DFT results

crystal & space group & system & theory & result & lab value \\
\hline
BiZrSi$_2$O$_8$ & #119 & - & r²SCAN & imaginary part of the dielectric constant due to interband transitions at 0.5 eV 0.00; imaginary part of the dielectric constant due to interband transitions at 0.75 eV 0.00; imaginary part of the dielectric constant due to interband transitions at 1 eV 0.00; imaginary part of the dielectric constant due to interband transitions at 1.25 eV 0.02; imaginary part of the dielectric constant due to interband transitions at 1.5 eV 0.33; imaginary part of the dielectric constant due to interband transitions at 2 eV 0.99 & - \\
EuNi$_2$Cu$_3$ & #191 & - & r²SCAN & Fermi-level DOS projected onto Eu 5d orbitals (per eV per Eu atom) 0.33; Fermi-level DOS projected onto Eu 4f orbitals (per eV per Eu atom) 2.64; Fermi-level DOS projected onto Ni 3d orbitals (per eV per Ni atom) 0.78; Fermi-level DOS projected onto Cu 3d orbitals (per eV per Cu atom) 0.10 & - \\
C11b tungsten disilicide & - & (110)-oriented surface & r²SCAN & r2SCAN E$_{ads}$(CO$_2$, molecular) -0.66 eV & - \\
CuAgZnSiS4 & I-4 & - & r²SCAN & density 4.229 g/cm³; avg. NN distance r$_{NN}$ 2.240 Å; length of lattice vector a 5.291 Å; length of lattice vector c 11.03 Å; average Si-site bond length (4 nearest neighbors) 2.150 Å & - \\
Gd$_2$W$_2$O$_9$ & #2 & 600 K & r²SCAN & lattice contribution to the thermal conductivity along a within one grain of size 100 nm 1.5 W/m-K; single-grain lattice thermal conductivity κ$_l$ (b axis, 100 nm grain) 1.5 W/m-K; single-grain lattice thermal conductivity κ$_l$ (c axis, 100 nm grain) 1.4 W/m-K & - \\
ZrNi$_2$Si$_2$ & #139 & - & AM05 & mean density of states in a window of roughly ±0.2 eV centred on E$_F$ 0.581 states/eV per atom & - \\
Sm$_6$Ni$_{15}$Sb$_{10}$ & #176 & - & r2SCAN+rVV10 & minimum plasma energy ħω_p over all directions 1.35 eV; ω$_p$,max 3.14 eV; ω$_p$,a 1.35 eV; ω$_p$ (E ∥ b) 1.35 eV; ω$_p$,c 3.14 eV; root-mean-square Fermi speed ⟨v_F²⟩^(1/2) 2.24 10⁵ m/s & - \\
Ac$_3$NiGa$_2$O$_9$ & #164 & - & r2SCAN+U & per-atom electron population of the occupied Ni(3d) states 8.1; nickel 3d band centre (filled states only, Fermi level at zero) -3.53 eV; per-atom electron population of the occupied Ga(4s) states 0.4; gallium 4s band centre (filled states only, Fermi level at zero) -6.66 eV; per-atom electron population of the occupied Ga(4p) states 0.7; gallium 4p band centre (filled states only, Fermi level at zero) -4.50 eV & - \\
orthorhombic calcium chloride & #58 & - & r²SCAN & cell volume per atom 28.1 Å^3/atom & volume = 28.09 Å³/atom (diffraction) \\
CaAu$_5$ & #216 & (110)-oriented surface, outermost layer a half-occupied layer of Au, subsurface CaAu$_3$ & r²SCAN & outward shift δz of outer Au atoms with respect to mid-slab -0.24 Å & - \\
La2PtGa7 & P4mm & - & r²SCAN & per-atom electron population of the occupied La(5d) states 2.1; lanthanum 5d band centre (filled states only, Fermi level at zero) -2.65 eV; per-atom electron population of the occupied La(4f) states 0.2; lanthanum 4f band centre (filled states only, Fermi level at zero) -1.65 eV; per-atom electron population of the occupied Pt(5d) states 8.9; platinum 5d band centre (filled states only, Fermi level at zero) -3.80 eV & - \\
rhombohedral Al$_{7}$Au$_{3}$Nd (10$\bar{1}$1) & R$\bar{3}$c & outermost layer half a plane of AuAl, subsurface Al, Al, AuAl and Nd & r²SCAN & E$_{surf}$ 1.41 J/m^2 & - \\